DFT results

## CuAl2Ge2As5 in C2
HSE06 with spin-orbit coupling results
calculated band gap: 1.15 eV

## InI, sheet
HSE results
calculated band gap: 2.75 eV

## CsInF3 in Fm-3m, no. 225
HSE results
calculated band gap: 3.87 eV

## NaBeBN2 in Pbcm, no. 57
HSE results
calculated band gap: 2.86 eV

## PbTiO3 in P4mm, no. 99
GW (G0W0@PBE) results
calculated band gap: 3.52 eV

## GaAs
RPBE results
calculated band gap: 0.65 eV
expt.: band gap = 1.43 eV (zincblende)

## CsBeVO4 in P6_3, no. 173
r2SCAN+rVV10 results
calculated band gap: 3.78 eV

## B1 SrO, -3% biaxial strain in the (001) plane
GLLB-SC results
calculated band gap: 6.61 eV
expt.: unstrained SrO (Fm-3m): band gap = 5.7 eV

## rocksalt InN in Fm-3m, no. 225
rSCAN results
calculated band gap: 0.17 eV
expt.: InN (P63mc): band gap = 0.7 eV (300 K, direct)

## AlBNP in P3m1, no. 156, +2.4% biaxial strain in the (0001) plane, other dimensions held
SCAN results
calculated band gap: 1.60 eV

## Ca3SnH2 in Cmcm, no. 63
HSE results
calculated band gap: 0.55 eV

## CaPt2Al3 in P6/mmm, no. 191
GGA-PBE results
calculated band gap: 0.00 eV

## Pt4Hg2Si in P4/mmm, no. 123
r²SCAN results
calculated band gap: 0.00 eV

## NaZnNbO4 in P3
r²SCAN results
calculated band gap: 3.13 eV

## PdPtGe2 in P21/c, 2 + 2 superlattice
optB88-vdW results
calculated band gap: 0.00 eV

## ZnSiN2 in P3m1, no. 156, at 1.5 GPa
DFT-LDA results
calculated band gap: 0.89 eV

## AgSbI4 in Cmcm
HSE results
calculated band gap: 1.57 eV

## AgGeBr3 in R3c, no. 161
vdW-DF-cx results
calculated band gap: 1.69 eV

## LaCuOSe in P4/nmm, no. 129
HSE results
calculated band gap: 2.69 eV
expt.: band gap = 2.8 eV (direct)

## CrFe2Co2B5 in P2_1/m, no. 11
r²SCAN results
calculated band gap: 0.00 eV

## InP, -1.5% uniaxial strain along [001]
GGA-PBE results
calculated band gap: 0.62 eV
expt.: unstrained InP (F-43m): band gap = 1.42 eV (Varshni fit to 0 K)

## antifluorite Na2S in Fm-3m, no. 225
GW (G0W0@PBEsol) results
calculated band gap: 4.15 eV

## CsYTe4 in P4/nbm, no. 125
HSE results
calculated band gap: 0.70 eV

## MgBe2N2 in P-3m1, no. 164, at 3 GPa
HSE06@PBE results
calculated band gap: 5.48 eV

## InSb in F-43m, on the lattice of GaSb
r2SCANh results
calculated band gap: 1.59 eV
expt.: unstrained InSb (ZnS type, F-43m): band gap = 0.17 eV (298 K)

## Sc2O3 in R-3c, no. 167
HSE results
calculated band gap: 6.05 eV
expt.: Sc2O3 (cubic, Ia-3): band gap = 6.0 eV

## CaPd2As2 in I4/mmm, no. 139
r²SCAN results
calculated band gap: 0.00 eV
expt.: band gap = 0 eV (ThCr2Si2 type, collapsed tetragonal, a metal, no gap)

## Nb4MoSb2Te2 in C2/m
r2SCAN+rVV10 results
calculated band gap: 0.00 eV

## SrRu2Si2 in Fddd, no. 70
r²SCAN results
calculated band gap: 0.00 eV

## Sr3SnSe4 in R3m, no. 160, start: r²SCAN
GW (G0W0@r2SCAN) results
calculated band gap: 1.68 eV

## BeSiF6 in R-3
HSE results
calculated band gap: 10.92 eV

## AuCN in R3m, no. 160
HSE results
calculated band gap: 4.20 eV